zinc-blende BeS (F-43m, cubic) was studied in r²SCAN, where its volume equals 14 Å³/atom. Within r2SCAN+D4, the copper mercury iodide Cu2HgI4 (I-4, tetragonal) is found to have a net moment of 0.0 μB/atom. Within GGA-PBEsol, the hafnium titanium carbide HfTiC (R3m, rhombohedral) is found to have a density of states within about 0.2 eV of the Fermi level of 0.573 states/eV per atom, a mean Fermi velocity of 3.261 10⁵ m/s, a shear modulus (Hill average) of 82.01 GPa, a Young's modulus (Hill average) of 206.5 GPa, an elastic constant C11 of 312.8 GPa and an elastic constant C12 of 74.78 GPa. Mo (Im-3m, cubic) was studied in r²SCAN, where its phonon-limited resistivity at 300 K equals 5 μΩ cm. When it is measured, the resistivity is 5.3 μΩ cm (295 K, bulk pure metal). the titanium tungsten tantalum carbide TiWTaC (P-6m2, hexagonal) was studied in PET-OMAD-S (machine-learned potential), where its volume equals 14 Å³/atom. Within linear response in r2SCAN, NaAuSn intermetallic (Pnma, orthorhombic) is found to have an electron-phonon coupling λ of 0.34. the potassium indium bromide K4InBr5 (I4/m, tetragonal) was studied in HSEsol, where its calculated least direct gap equals 3.55 eV, its density equals 3.18 g/cm³ and its energy above competing phases equals 15 meV/atom. Within HSE, the bismuth oxide Bi2O3 (R-3c, rhombohedral) is found to have a calculated least direct gap of 3.55 eV. When Bi2O3 (β, tetragonal, P-421c) is measured, the band gap is 2.58 eV. the scandium oxide Sc2O3 (R-3c, rhombohedral) was studied in GGA-PBE, where its volume equals 12 Å³/atom. When Sc2O3 (Ia-3) is measured, the volume is 11.96 Å³/atom (diffraction). Within GGA-PBEsol, the titanium vanadium oxide TiV3O8 (Cm, monoclinic) (ε_biax = -2.4% in the (001) plane) is found to have a density of states within about 0.4 eV of the Fermi level of 0.407 states/eV per atom, a spin polarisation near the Fermi level of 82.78 %, a largest spin moment on one atom of 1.058 μB, an energy relative to the unstrained cell of 14.17 meV/atom and a mean in-plane stress, positive in tension of -8.043 GPa. Within r²SCAN, LaPtBe intermetallic (P6_3/mmc, hexagonal) is found to have a density of 9.26 g/cm³, a cohesive energy of 5.28 eV/atom and a states at Fermi level of 0.60 per eV per atom. Within PBE+D4, the cadmium chloride CdCl2 (R-3m, rhombohedral) (uniaxially strained by +2.4% along [11-20], zero transverse strain) is found to have an energy relative to the unstrained cell of 2.335 meV/atom and a uniaxial stress, positive in tension of 1.194 GPa. Within GGA-PBE, TiWTaAl intermetallic (F-43m, cubic) (in the TiWMoAl lattice) is found to have a lowest optical phonon at the zone centre (negative if imaginary) of 144.2 cm⁻¹. Th3C2N (P-3m1, trigonal) was studied in GGA-PBEsol, where its resistivity at 300 K of a square wire 8 nm wide equals 61.2 μΩ cm. Sc2Ni2GeTe (R3m, rhombohedral) was studied in r²SCAN, where its density equals 6.38 g/cm³ and its cohesive energy equals 4.83 eV/atom. the palladium gallium antimonide PdGaSb (F-43m, cubic) was studied in PBEsol with the coupling to phonons, where its Sommerfeld coefficient γ equals 3.83 mJ/(mol K²). MgGe(BO3)2 (P2/c, monoclinic) was studied in r²SCAN, where its volume equals 9 Å³/atom. K6CTe (P-6m2, hexagonal) was studied in r²SCAN, where its calculated band gap equals 0.0 eV. cubic LiZnSb was studied in QSGW, where its calculated band gap equals 1.4 eV. Within r²SCAN, ErS (Fm-3m) is found to have a volume of 20 Å³/atom. In experiments on it, the volume is 20.15 Å³/atom (diffraction). Within r2SCAN+rVV10, MoSBr (F-43m) is found to have a net moment of 0.0 μB/atom. NiZr (Pm-3m) was studied in LDA+SOC, where its density of states within about 0.2 eV of the Fermi level equals 1.125 states/eV per atom and its mean Fermi velocity equals 4.438 10⁵ m/s. CaMgPd intermetallic (Pnma, orthorhombic) was studied in r2SCAN, from the Fermi surface, where its mean plasma frequency equals 4.50 eV. the lithium yttrium selenide LiYSe2 (R-3m, rhombohedral) (temperature: 300) was studied in PET-OMAD, anharmonic (SCPH) (on a structure that the potential relaxed and DFT didn't), where its lowest static frequency in the superlattice at 300 K by SCPH in a learned potential equals 22 cm⁻¹, its static frequency of the softest mode that doubles the cell at 300 K by SCPH in a learned potential equals 32 cm⁻¹, its anharmonicity σ at 300 K by SCPH in a learned potential equals 0.26, its vibrational free energy at 300 K by SCPH in a learned potential equals -28.5 meV per atom and its temperature from which it is stable by SCPH in a learned potential equals 0.0 K. zinc-blende GaP (F-43m) (at 2 GPa) was studied in WC, where its mean electron mass equals 0.31 m_e. In experiments on GaP (F-43m), the electron mass is 0.25 m_e (n-type, cyclotron mass, B along [100], pulsed-field cyclotron resonance). the titanium bromide TiBr3 (R-3, rhombohedral) was studied in HSE, where its calculated band gap equals 2.6 eV. NiAlO2(OH) (Cmc2_1, orthorhombic) was studied in r2SCAN+U, where its volume equals 8 Å³/atom. Within PET-MAD-S 1.6 (machine-learned potential), TaSiC2 (P6_3mc, hexagonal) is found to have a lowest optical phonon at the zone centre (negative if imaginary) of 71.03 cm⁻¹. ThTe2 (P4/nmm) was studied in HSE, where its calculated least direct gap equals 0.64 eV. the thallium bismuth fluoride TlBiF6 (R-3, rhombohedral) was studied in HSE, where its calculated least direct gap equals 3.40 eV. Ra2LaReO6 (Fm-3m) was studied in PBE0, where its energy of formation equals -2.6 eV/atom. Within rVV10, a free-standing 2D crystal of SnBiSbTe4 (R3m, rhombohedral) (1 ML) (remark: doubtful) is found to have a surface ionization energy of 5.2 eV.